{"formula": "ZnHgMgTe3", "sg": "Cm, #8", "xc": "SevenNet-0 (machine-learned potential)", "compression modulus [GPa]": 37}
{"formula": "AlZn2NaSe4", "sg": "I-42m, #121", "xc": "r²SCAN+rVV10", "mean Bader effective charge Q_B of Na [e]": 0.83, "mean Bader effective charge Q_B of Zn [e]": 0.85, "mean Bader effective charge Q_B of Al [e]": 2.24, "mean Bader effective charge Q_B of Se [e]": -1.19}
{"formula": "C20H40Ag2N2O6S8", "sg": "P-1", "xc": "r²SCAN+rVV10", "principal component of the electric field gradient at the silver site [×10²¹ V/m²]": -9.64, "EFG asymmetry parameter η at the Ag site": 0.61, "principal component of the electric field gradient at the nitrogen site [×10²¹ V/m²]": -0.27, "EFG asymmetry parameter η at the N site": 0.39, "magnitude of e²qQ/h at the N site [MHz]": 0.135, "frequency of the uppermost N NQR line [MHz]": 0.115}
{"formula": "Ac2CN2S2", "sg": "C2/m, #12", "xc": "DFT-r2SCAN", "shear elastic modulus [GPa]": 27.5, "tensile modulus [GPa]": 73.0, "Poisson ratio (ν)": 0.33, "density [g/cc]": 5.94, "B [GPa]": 67.6, "elastic anisotropy index Aᵁ": 0.94}
{"formula": "C3H6Br2Cu2N6", "sg": "P21/m, #11", "xc": "r²SCAN+rVV10", "average volume per atom [Å^3/atom]": 11.7}
{"formula": "NbRhFeO6", "sg": "P42nm, #102", "xc": "r²SCAN+U shifted to the HSE06 gap", "n_o(589 nm)": 3.57, "refractive index at 589 nm for light polarized along c": 3.38}
{"formula": "Al2NiO4", "sg": "Cm, #8", "xc": "DFT-HSE06", "theoretical smallest direct gap [eV]": 4.23}
{"formula": "CuPd3Hf2", "sg": "P4mm, #99", "xc": "DFT-r2SCAN", "Hf 5d PDOS at E_F (states/eV/Hf atom)": 0.43, "Pd 4d PDOS at E_F (states/eV/Pd atom)": 0.085, "Cu 3d PDOS at E_F (states/eV/Cu atom)": 0.029}
{"formula": "Hf4InC2", "sg": "Cmcm", "xc": "r²SCAN, from the Fermi surface", "average unscreened plasma frequency [eV]": 3.61}
{"formula": "BiGeF7", "sg": "P21", "xc": "DFT-HSE06", "theoretical smallest direct gap [eV]": 6.54, "theoretical SOC-corrected band gap [eV]": 5.36, "theoretical direct gap E_g,dir with spin-orbit coupling included [eV]": 5.58}
{"formula": "Cr8Mn3AgS16", "sg": "R3m, #160", "xc": "DFT-r2SCAN", "average Bader volume of Ag [Å³]": 20.6, "average Bader volume of Mn [Å³]": 13.9, "average Bader volume of Cr [Å³]": 9.8, "average Bader volume of S [Å³]": 23.7}
{"formula": "KLuTe2", "sg": "R-3m", "xc": "DFT-PBEsol", "remark": "without LO-TO splitting", "ω_max(Γ) [cm-1]": 147}
{"formula": "CuBiOSe", "sg": "P4/nmm, #129", "xc": "DFT-HSE06", "theoretical band gap [eV]": 1.18, "measured": "band gap = 0.82 eV (powder, infrared diffuse reflectance)"}
{"formula": "monoclinic NbAlO4", "sg": "C2/m, #12", "xc": "DFT-r2SCAN", "Froehlich coupling parameter of the electron polaron": 3.17, "electron polaron binding energy E_p [meV]": 302, "electron-polaron mass m_pol [m_e]": 4.8, "Fröhlich α (holes)": 5.37, "effective LO phonon energy ħω_LO [meV]": 91}
{"formula": "BeZnS2", "sg": "R3m, #160", "case": "calculated at 300 K", "xc": "DFT-r2SCAN", "phonon thermal conductivity in the a direction inside one 100 nm grain [W m⁻¹ K⁻¹]": 14, "κ_L ∥ b (within one 100 nm grain) [W m⁻¹ K⁻¹]": 14, "phonon thermal conductivity in the c direction inside one 100 nm grain [W m⁻¹ K⁻¹]": 7.4}
{"formula": "Y2Ge3Si2", "sg": "C2/m", "xc": "DFT-r2SCAN", "density [g/cc]": 5.308, "average distance from each atom to its closest neighbor [Å]": 2.643, "a-axis lattice constant [Å]": 10.98, "b-axis lattice constant [Å]": 3.850, "cell parameter along the c axis [Å]": 6.716, "lattice angle β of the conventional cell [degrees]": 95.50}
{"formula": "RhBa6As2Cl3", "sg": "C2/m, #12", "xc": "r²SCAN+rVV10", "average volume per atom [Å^3/atom]": 34.7}
{"formula": "GaInZnSe4", "sg": "I-4, #82", "xc": "r²SCAN and r²SCAN+rVV10", "remark": "signs depend on the cell's orientation", "clamped-ion electro-optic coefficient r63 [pm/V]": -3.17, "clamped-ion electro-optic coefficient r41 [pm/V]": -3.21, "clamped-ion electro-optic coefficient r51 [pm/V]": 0.44, "clamped-ion electro-optic coefficient r13 [pm/V]": 0.44}
{"formula": "Al2VTa", "sg": "I4/mmm, #139", "xc": "DFT-r2SCAN", "ρλ along the worst axis [×10⁻¹⁶ Ω m²]": 15.4}
{"formula": "CdBr2(0001) [4H polytype] grown on SmSI(0001)", "xc": "r²SCAN+rVV10 with HSE06 band edges", "remark": "4f levels left out", "hole barrier from CdBr2 into SmSI [eV]": -1.23, "electron barrier from SmSI into CdBr2 [eV]": -0.522}
{"formula": "A15 Mo3Ge", "case": "calculated at 600 K", "xc": "DFT-r2SCAN", "third-order anharmonic force in classically sampled thermal configurations as a percent of the harmonic force": 15, "four-phonon percentage of the total scattering rate of heat-carrying phonons": 10, "tunnelling contribution as a percentage of thermal conductivity": 4}
{"formula": "Na8CmSi6O18", "sg": "R-3m, #166", "xc": "DFT-r2SCAN", "average Bader volume of Na [Å³]": 8.7, "⟨V_Bader⟩(Cm) [Å³]": 15.5, "average Bader volume of Si [Å³]": 2.8, "average Bader volume of O [Å³]": 17.7}
{"formula": "bulk 2H-MoS2", "sg": "P63/mmc, #194", "case": "zirconium diffusing interstitially, net charge 0", "xc": "DFT-r2SCAN", "remark": "In r2SCAN a form with the displaced host atom further from the guest, or the host further rearranged, lies up to 0.3 eV below the lowest compact form", "migration barrier in the (0 0 1) plane [eV]": 1.06, "3D migration energy E_m (upper bound) [eV]": 2.38}
{"formula": "InGaZnO4", "sg": "P2/m", "case": "Zn on Ga's site next to interstitial H, an ordered alloy", "xc": "DFT-HSE06", "complex binding energy (> 0 is attractive) for Zn_Ga[0] + H_i[+] → (Zn_Ga–H_i)[+] [eV]": 0.12, "complex binding energy (> 0 is attractive) for Zn_Ga[−] + H_i[+] → (Zn_Ga–H_i)[0] [eV]": 0.61}
{"formula": "Mg2BaP2", "sg": "P-3m1, #164", "case": "free holes", "xc": "HSE06 + SOC", "maximum PF/τ at 300 K [×10¹⁰ W/(m K² s)]": 15, "maximum PF/τ at 600 K [×10¹⁰ W/(m K² s)]": 46, "maximum PF/τ at 900 K [×10¹⁰ W/(m K² s)]": 83}
{"formula": "Y2BaTe4", "sg": "Cmcm, #63", "xc": "r²SCAN+rVV10", "mean Bader effective charge Q_B of Ba [e]": 1.42, "mean Bader effective charge Q_B of Y [e]": 1.87, "mean Bader effective charge Q_B of Te [e]": -1.29}
{"formula": "InAsSe3", "sg": "C2/m, #12", "xc": "r²SCAN+rVV10", "energy above the convex hull [meV/atom]": 102, "cohesion energy [eV/atom]": 3.07, "density [g/cc]": 4.83}
{"formula": "La2Ni2Ga", "sg": "Cmmm", "xc": "DFT-r2SCAN", "interband ε_2 at 0.5 eV": 83, "interband ε_2 at 0.75 eV": 41, "interband ε_2 at 1 eV": 42, "interband ε_2 at 1.25 eV": 30, "interband ε_2 at 1.5 eV": 25, "interband ε_2 at 2 eV": 22}
{"formula": "orthorhombic Bi2SiO5", "sg": "Cmc21, #36", "case": "ε_[100] = -2%, uniaxial", "xc": "DFT-HSE06", "theoretical smallest direct gap [eV]": 3.901}
{"formula": "GaV2Ti", "sg": "Cmcm, #63", "xc": "DFT-r2SCAN", "electron occupation of the 3d subshell per titanium atom": 2.9, "occupied Ti 3d band center relative to the Fermi level [eV]": -1.28, "electron occupation of the 3d subshell per vanadium atom": 4.0, "occupied V 3d band center relative to the Fermi level [eV]": -1.45, "electron occupation of the 4s subshell per gallium atom": 1.2, "occupied Ga 4s band center relative to the Fermi level [eV]": -6.71}
{"formula": "AlBiSe3", "sg": "Ama2, #40", "xc": "r²SCAN+rVV10 shifted to the HSE06 gap", "static refractive index n(0)": 2.89, "high-frequency dielectric constant": 8.33, "n at 589 nm": 3.29, "long-wavelength refractive-index anisotropy": 0.041, "birefringence Δn at 589 nm": 0.058, "direct optical absorption onset E_onset at 1 μm⁻¹ [eV]": 2.56}
{"formula": "Rh2RuYB", "sg": "P4/mmm, #123", "xc": "DFT-r2SCAN", "density of states at the Fermi level [per eV per atom]": 0.53}